Computed values

Crystal; Space group; System; Functional; Remark; Result; experiment
Ni₃Sn with 2 of 6 Sn atoms replaced by Pb; -; -; DFT (r2SCAN); it fails the test of stability; "excess volume relative to the pure elements -15.2 %; formation enthalpy -0.0462 eV/atom; energy relative to the lowest-energy decomposition products 0.064 eV/atom"; -
NaNiAsO4; R-3; -; r²SCAN+U; -; "C_V,m at 50 K 26.6 J/(mol K); C_V,m at 100 K 63.0 J/(mol K); C_V,m at 200 K 108.5 J/(mol K); C_V,m at 298 K 132.3 J/(mol K); C_V,m at 600 K 160.3 J/(mol K); C_V,m at 1000 K 168.7 J/(mol K)"; -
TlHgCl3; Pnma; -; r²SCAN+rVV10; -; "C_V,m at 50 K 69.0 J/(mol K); C_V,m at 100 K 99.5 J/(mol K); C_V,m at 200 K 116.5 J/(mol K); C_V,m at 298 K 121.0 J/(mol K); C_V,m at 600 K 123.5 J/(mol K); C_V,m at 1000 K 124.5 J/(mol K)"; -
Y₅Ge₂Sb; I4/mcm; -; DFT (r2SCAN); -; "E_above_hull 45 meV/atom; E_coh per atom 4.81 eV per atom; density of states at the Fermi energy 0.66 per eV per atom; γ_bare 12.40 mJ/(mol K²); theoretical density 5.63 g/cc; SOC-corrected formation energy -0.946 eV per atom"; -
PdFe₄Nb; F4̄3m; -; PBEsol+DMFT; -; electronic specific heat coefficient C_el/T 164.64 mJ/(mol K²); -
IrGe; Pnma; -; PBEsol+DMFT at 600 K with a fixed double counting, paramagnetic; -; "E_g (DMFT, paramagnetic) 0.0 eV; mass enhancement m*/m from DFT+DMFT 1.07; DMFT-calculated electronic heat capacity coefficient per f.u. 2.5 mJ/(mol K²); instantaneous local moment from dynamical mean-field theory 1.249 Bohr magnetons; long-lived local magnetic moment (DMFT) 0.05 Bohr magnetons"; band gap = 0 eV (B13, MnP type, a metal, no gap), Sommerfeld coefficient = 3.52 mJ/(mol K²) (below 6 K, from the heat capacity, on a polycrystal)
PtLa₃Se₂; Immm; -; r²SCAN+rVV10; -; "E_above_hull 45 meV/atom; E_coh per atom 5.92 eV per atom; density of states at the Fermi energy 0.82 per eV per atom; γ_bare 11.64 mJ/(mol K²); theoretical density 7.50 g/cc; SOC-corrected formation energy -1.878 eV per atom"; -
Ag2CrSe2F; Pmmn; -; DFT (r2SCAN); -; "E_above_hull 224 meV/atom; E_coh per atom 3.29 eV per atom; density of states at the Fermi energy 0.018 per eV per atom; γ_bare 0.24 mJ/(mol K²); theoretical density 6.70 g/cc"; -
IrRu₂V; Imm2; -; DFT (r2SCAN); -; "E_above_hull 36 meV/atom; E_coh per atom 6.38 eV per atom; density of states at the Fermi energy 0.87 per eV per atom; γ_bare 8.24 mJ/(mol K²); theoretical density 13.64 g/cc; SOC-corrected formation energy -0.282 eV per atom"; -
AlTi₈Ge₂; C2/m; -; DFT (r2SCAN); -; "E_above_hull 77 meV/atom; E_coh per atom 4.84 eV per atom; density of states at the Fermi energy 0.59 per eV per atom; γ_bare 15.3 mJ/(mol K²); theoretical density 5.05 g/cc"; -
Sn₂Au₄K; I4̄c2; -; DFT (r2SCAN); -; "E_above_hull 23 meV/atom; E_coh per atom 3.24 eV per atom; density of states at the Fermi energy 0.30 per eV per atom; γ_bare 4.97 mJ/(mol K²); theoretical density 10.68 g/cc; SOC-corrected formation energy -0.229 eV per atom"; -
Rh₅MgCa₂Si₂; P4/mbm; -; DFT (r2SCAN); -; "E_above_hull 5 meV/atom; E_coh per atom 5.03 eV per atom; density of states at the Fermi energy 0.37 per eV per atom; γ_bare 8.7 mJ/(mol K²); theoretical density 6.88 g/cc"; -
Pt₃Ru; Pm3̄m; -; PBEsol+DMFT; -; electronic specific heat coefficient C_el/T 17.080 mJ/(mol K²); -
antifluorite Rh₂As; -; -; DFT (r2SCAN); -; "phonon entropy S_ph(50 K) 6.3 J/(mol K); phonon entropy S_ph(100 K) 26.7 J/(mol K); phonon entropy S_ph(200 K) 65.1 J/(mol K); phonon entropy S_ph(298 K) 91.8 J/(mol K); phonon entropy S_ph(600 K) 142.2 J/(mol K); phonon entropy S_ph(1000 K) 180.0 J/(mol K)"; -
SrRbGe₂; Cmcm; -; DFT (r2SCAN); -; "E_above_hull 41 meV/atom; E_coh per atom 3.03 eV per atom; density of states at the Fermi energy 0.23 per eV per atom; γ_bare 2.16 mJ/(mol K²); theoretical density 3.96 g/cc"; -
Ru4ZnP2; Pnma; -; DFT (r2SCAN); -; "E_above_hull 0.0 meV/atom; E_coh per atom 5.23 eV per atom; density of states at the Fermi energy 0.17 per eV per atom; γ_bare 2.80 mJ/(mol K²); theoretical density 9.47 g/cc"; -
RhTa₄; I4/m; -; PBEsol+DMFT; -; electronic specific heat coefficient C_el/T 8.525 mJ/(mol K²); -
AlFeHfH; C2/m; double counting: fixed, bands: r2scan, kelvin: 600; r²SCAN+DMFT at 600 K with a fixed double counting; -; "DMFT magnetic-ion character of the band-edge states (lesser of the two edge values, 0 if there is no gap or a broad band defines it) 0.00 %; electronic heat capacity coefficient by DMFT 25.2 mJ/(mol K²)"; -
Mg3Pd4As; R-3m; -; DFT (r2SCAN); -; "E_above_hull 50 meV/atom; E_coh per atom 3.67 eV per atom; density of states at the Fermi energy 0.28 per eV per atom; γ_bare 5.20 mJ/(mol K²); theoretical density 7.63 g/cc"; -
CuAu-I-type IrMn; -; -; DFT (r2SCAN); -; "E_above_hull 0.0 meV/atom; E_coh per atom 5.65 eV per atom; density of states at the Fermi energy 0.47 per eV per atom; γ_bare 2.20 mJ/(mol K²); theoretical density 15.14 g/cc; SOC-corrected formation energy -0.471 eV per atom"; -
FeLu₆Sb₂; P6̄2m; -; DFT (r2SCAN); -; "E_above_hull 0.0 meV/atom; E_coh per atom 4.55 eV per atom; density of states at the Fermi energy 0.56 per eV per atom; γ_bare 11.88 mJ/(mol K²); theoretical density 9.94 g/cc; SOC-corrected formation energy -0.585 eV per atom"; -
FeLa₃O₇; Cmcm; -; r²SCAN+U; -; "phonon entropy S_ph(50 K) 26 J/(mol K); phonon entropy S_ph(100 K) 77 J/(mol K); phonon entropy S_ph(200 K) 179 J/(mol K); phonon entropy S_ph(298 K) 263 J/(mol K); phonon entropy S_ph(600 K) 437 J/(mol K); phonon entropy S_ph(1000 K) 573 J/(mol K)"; -
YScAl2; Fm-3m; -; DFT (r2SCAN); -; "E_above_hull 53 meV/atom; E_coh per atom 4.26 eV per atom; density of states at the Fermi energy 0.32 per eV per atom; γ_bare 3.04 mJ/(mol K²); theoretical density 3.67 g/cc"; -
Pd3AuB; Pm-3m; -; DFT (r2SCAN); -; "E_above_hull 82 meV/atom; E_coh per atom 4.53 eV per atom; density of states at the Fermi energy 0.09 per eV per atom; γ_bare 1.05 mJ/(mol K²); theoretical density 12.14 g/cc; SOC-corrected formation energy -0.135 eV per atom"; -
NbS₂; R3̄m; -; PBEsol+DMFT; -; electronic specific heat coefficient C_el/T 5.151 mJ/(mol K²); NbS2 (P63/mmc): Sommerfeld coefficient = 18.39 mJ/(mol K²) (below 10 K, from the heat capacity, on a polycrystal)
Ni₃PdPt₂; P3m1; -; PBEsol+DMFT; -; electronic specific heat coefficient C_el/T 73.80 mJ/(mol K²); -
GaBNP; Pmc2₁; -; DFT (r2SCAN); -; "min. optical phonon freq. at Γ (imag. as negative) 137.6 cm-1; average linear thermal expansion coefficient at 300 K 4.432 ppm/°C; Grüneisen parameter at 300 K 0.949; heat capacity at constant pressure (300 K) 67.68 J/(mol K); entropy at 298.15 K 56.80 J/(mol K)"; -
Al₃Zn₄La₂Si; P4̄m2; -; DFT (r2SCAN); -; "E_above_hull 56 meV/atom; E_coh per atom 3.37 eV per atom; density of states at the Fermi energy 0.29 per eV per atom; γ_bare 6.8 mJ/(mol K²); theoretical density 5.50 g/cc"; -
RhCo6; C2/m; -; PBEsol+DMFT; -; electronic specific heat coefficient C_el/T 97.09 mJ/(mol K²); -
Sn₂Co₂La₂C; C2/m; -; DFT (r2SCAN); -; "E_above_hull 49 meV/atom; E_coh per atom 4.97 eV per atom; density of states at the Fermi energy 0.57 per eV per atom; γ_bare 9.45 mJ/(mol K²); theoretical density 7.39 g/cc; SOC-corrected formation energy -0.478 eV per atom"; -
Pt₂Rh₄V; C2/m; -; DFT (r2SCAN); -; "E_above_hull 39 meV/atom; E_coh per atom 5.68 eV per atom; density of states at the Fermi energy 0.89 per eV per atom; γ_bare 14.77 mJ/(mol K²); theoretical density 14.44 g/cc; SOC-corrected formation energy -0.281 eV per atom"; -
AgPt₂Mg₂Sc₅; P4/mbm; -; DFT (r2SCAN); -; "E_above_hull 54 meV/atom; E_coh per atom 4.41 eV per atom; density of states at the Fermi energy 0.59 per eV per atom; γ_bare 13.8 mJ/(mol K²); theoretical density 5.91 g/cc; SOC-corrected formation energy -0.630 eV per atom"; -